Compound & Space group & Case & Theory & Remark & top zone-centre optical mode [cm⁻¹] & experiment \\
\hline
ordered Bi$_2$S$_{0.5}$Se$_{0.5}$Te$_2$ & Cm & - & PET-MAD-S 1.6+D3(BJ) (machine-learned potential) & without LO-TO splitting & 211 & - \\
NaTaOCl4 & C2 & - & HSE06+D3(BJ) & without LO-TO splitting & 559 & - \\
Al$_{3}$BN$_{2}$P$_{2}$ & P$\bar{4}$m2 & (001) plane strained biaxially by +2.4%, remaining dimensions unchanged & HISS & without LO-TO splitting & 738 & - \\
fergusonite TaGdO$_{4}$ & C2/c & - & PBEsol & without LO-TO splitting & 797 & - \\
GeTe2 & P21/c & - & r2SCAN+D3(BJ) & without LO-TO splitting & 244 & - \\
TiPt2Ag & I4/mmm & - & PET-OMat-S (machine-learned potential) & without LO-TO splitting & 224 & - \\
ZrRb$_{2}$Cl$_{6}$ & P$\bar{3}$m1 & - & PBEsol & without LO-TO splitting & 323 & - \\
NbHf$_{3}$C$_{2}$N$_{2}$ & Cmmm & - & PET-OMat-S (machine-learned potential) & without LO-TO splitting & 671 & - \\
Sn6SiO8 & F-43m & +2.25% shear strain between [110] and [001] & PBEsol & without LO-TO splitting & 828 & - \\
SrSnSO6 & P312 & - & SevenNet-l3i5+D3(BJ) (machine-learned potential) & without LO-TO splitting & 710 & - \\
K2AuH5 & I4mm & - & PBEsol & without LO-TO splitting & 2027 & - \\
hexagonal delafossite CuYO$_{2}$ & - & (10$\bar{1}$0) in-plane biaxial strain of -1.6% & PBEsol & without LO-TO splitting & 761 & - \\
BaScSb & P4/nmm & - & PET-OMat-S (machine-learned potential) & without LO-TO splitting & 204 & - \\
ZrP$_{2}$Se$_{6}$ & R3 & - & r2SCAN+rVV10 & without LO-TO splitting & 498 & - \\
kyanite (Al2SiO5) & P-1 & - & PBE0 & without LO-TO splitting & 1028 & - \\
Mo$_{2}$CSi & P6$_{3}$/mmc & with the lattice vectors of Ti$_{2}$CSi & r2SCAN & without LO-TO splitting & 578 & - \\
AuKF$_{4}$ & I4/mcm & - & PBEsol & without LO-TO splitting & 581 & - \\
V$_{2}$Co$_{2}$BaO$_{8}$ & I4$_{1}$/acd & - & r2SCAN+U & without LO-TO splitting & 914 & - \\
Ca$_{4}$NSbTe & Cmcm & - & PET-OMAD-S (machine-learned potential) & without LO-TO splitting & 458 & - \\
AlPdHf$_{4}$ & I422 & - & HSE06 & without LO-TO splitting & 336 & - \\
PbHgCs$_{2}$Se$_{4}$ & I$\bar{4}$ & - & LDA & without LO-TO splitting & 201 & - \\
MgGaVO4 & P4_122, no. 91 & - & r2SCAN+U & without LO-TO splitting & 725 & - \\
AgAuZrMg & F$\bar{4}$3m & - & SevenNet-0 (machine-learned potential) & without LO-TO splitting & 218 & - \\
GaAuBa & P2$_{1}$3 & - & r2SCAN & without LO-TO splitting & 199 & - \\
ordered Ge$_{0.125}$Si$_{0.875}$ & Cm & (001) in-plane biaxial strain of -1.6% & r2SCAN & without LO-TO splitting & 524 & - \\
CBr$_{2}$Te$_{4}$ & Pna2$_{1}$ & - & rVV10 & without LO-TO splitting & 720 & - \\
NbBiO$_{4}$ & I4$_{1}$/amd & - & PBEsol & without LO-TO splitting & 866 & NbBiO4 (Pnna): highest zone-centre phonon = 894 cm⁻¹ (powder, Raman scattering at room temperature) \\
InNbF$_{3}$ & Pm$\bar{3}$m & - & PBEsol & without LO-TO splitting & 420 & - \\
PtNi$_{3}$La$_{4}$O$_{10}$ & P$\bar{1}$ & - & PET-OMat-S (machine-learned potential) & without LO-TO splitting & 620 & - \\
W$_{3}$V$_{2}$N$_{5}$ & P$\bar{6}$m2 & - & PBEsol & without LO-TO splitting & 617 & - \\
ThHTeI & R3m & - & r2SCAN+rVV10 & without LO-TO splitting & 933 & - \\
ordered Sn$_{0.5}$Ge$_{3.5}$C & I$\bar{4}$m2 & - & r2SCAN & without LO-TO splitting & 513 & - \\